Computed values

With r²SCAN+rVV10, we obtain for V2Se in P4/nmm, No. 129 an atomic volume of 15.9 Å³ per atom.
With LDA, we obtain for RbAlC2O6 in R-3, No. 148 an atomic volume of 11.7 Å³ per atom.
With r2SCAN, we obtain for FeIr4B2 in P-3m1 an atomic volume of 12.0 Å³ per atom.
With r²SCAN+rVV10, we obtain for BiInSe2 in R3m, No. 160 an atomic volume of 29.2 Å³ per atom.
Calculations on Mg2Y2ZnAu3 in I4mm, No. 107 with PET-MAD-S 1.6 (machine-learned potential) yield an atomic volume of 20.4 Å³ per atom.
When TmAu3Al7 (R-3c) is measured, the volume is 17.56 Å³/atom (diffraction). With r2SCAN, we obtain for TmAu3Al7 in R-3c an atomic volume of 17.7 Å³ per atom.
Calculations on RhAsS in P213, No. 198 with HSE06 yield an atomic volume of 16.0 Å³ per atom.
Calculations on RbNpTaO6 in Imma, No. 74 with r2SCAN yield an atomic volume of 17.1 Å³ per atom.
Calculations on Ba2SrRu3O9 in R-3m, No. 166 with SevenNet-l3i5 (machine-learned potential) yield an atomic volume of 14.0 Å³ per atom.
With rVV10, we obtain for Ga2AlB2N5 in R3m, No. 160 an atomic volume of 9.4 Å³ per atom.
With r²SCAN+rVV10, we obtain for CsRbIn2Cl8 in I-4, No. 82 an atomic volume of 32.9 Å³ per atom.
Calculations on Nb2Cu2GeSi in P4mm with r2SCAN yield an atomic volume of 14.3 Å³ per atom.
Calculations on In4NAs3 in P3m1 (at 4.5 GPa) with r2SCAN yield an atomic volume of 23.6 Å³ per atom.
Calculations on PbCd3Se2TeS in Fmm2, No. 42 with PET-OMat-S (machine-learned potential) yield an atomic volume of 32.8 Å³ per atom.
With r2SCAN, we obtain for Mg2RhIn3 in P63/mmc, No. 194 an atomic volume of 21.0 Å³ per atom.
Calculations on ordered AlAs0.5P0.5 in P-3m1, No. 164 (superlattice, 2/2 stacking) with HSE06 yield an atomic volume of 16.9 Å³ per atom.